- 2H-LiNbS₂ (space group #194): HSE theoretical bandgap energy 1.14 eV
- Fe-Zn compound Fe₂Zn (space group #164): GGA-PBEsol resistivity ρa at T = 300 K 7.8 micro-ohm cm, c-axis resistivity at 300 K 9.7 micro-ohm cm
- Pd-Au-In compound PdAuIn (space group #74): PET-OMat-S (machine-learned potential) (remark: without LO-TO splitting) highest Γ-point phonon frequency 203 cm^-1
- (SF₃)(BF₄) (space group #197): r²SCAN+rVV10 average volume per atom 24.9 Å³/atom; vs experimental value: (SF3)(BF4) (Pnma): volume = 13.77 Å³/atom (diffraction)
- CaSnO3 (space group Imma), electrons: r²SCAN + spin-orbit coupling Seebeck coefficient (1e+18 cm⁻³ doping, 600 K) -461 μV/K, Seebeck coefficient (1e+19 cm⁻³ doping, 600 K) -267 μV/K, Seebeck coefficient (1e+20 cm⁻³ doping, 600 K) -102 μV/K
- calcium zirconium sulfide (CaZr₂S₄) (space group #63): r²SCAN interband imaginary permittivity ε″ at 3 eV 3.4, interband imaginary permittivity ε″ at 5 eV 7.4
- Ca-Ir-Zn-Ga compound Ca₂Ir₄ZnGa₃ (space group #115): r²SCAN optical absorption per unit volume of a small spherical particle in water between 400 and 700 nm 16 μm²/μm³, optical absorption per unit volume of a small spherical particle in water between 700 and 1350 nm 5.0 μm²/μm³
- Pd4SnGe3 (space group Pm): r²SCAN perceptual lightness L* 80, colour parameter a* -1, b* 1, C* value in CIELAB color space 2
- gallium aluminum oxide (Ga₃AlO₆) (space group #2): HSE average volume per atom 10.2 Å³/atom
- amorphous ZrO2, interstitial Fe, mean over sites: HSE (remark: this method missed its lab check; a learned potential made the glass; only 2 of 6 sites gave a value) vertical CTL (+3 → +4) vs. VBM -0.57 eV, vertical transition level (+3 → +4), depth below the conduction band minimum 5.76 eV
- La-Ni-Al compound LaNi₂Al₂ (space group #129): r²SCAN average volume per atom 17.6 Å³/atom
- cubic ZnIn2S4 (space group Fd-3m), holes: r²SCAN + spin-orbit coupling Seebeck coefficient (1e+18 cm⁻³ doping, 600 K) 812 μV/K, Seebeck coefficient (1e+19 cm⁻³ doping, 600 K) 613 μV/K, Seebeck coefficient (1e+20 cm⁻³ doping, 600 K) 415 μV/K, Seebeck coefficient (1e+21 cm⁻³ doping, 600 K) 218 μV/K
- Ti-Cr compound TiCr₂ (space group #227): GGA-PBEsol shear modulus μ 79 GPa, tensile modulus 211 GPa
- C₉H₉ClO (space group #43): HSE theoretical bandgap energy 4.14 eV
- Ba-Au-In-Sn compound Ba₂Au₄In₃Sn (space group #115): r²SCAN width of the hyperbolic region 0.00 eV, ⟨ε2^inter⟩ (800–2500 nm) 39
- Dy-Cu-Pb compound DyCuPb (space group #186): r²SCAN Drude plasma frequency 2.0 eV, RMS Fermi speed 0.54 ×10⁶ m/s, ħω_ln 11 meV, ħω̄_2 13 meV, electron-phonon coupling constant λ times mean square phonon energy 13 meV², median phonon energy weighted by α²F(ω)/ω 12 meV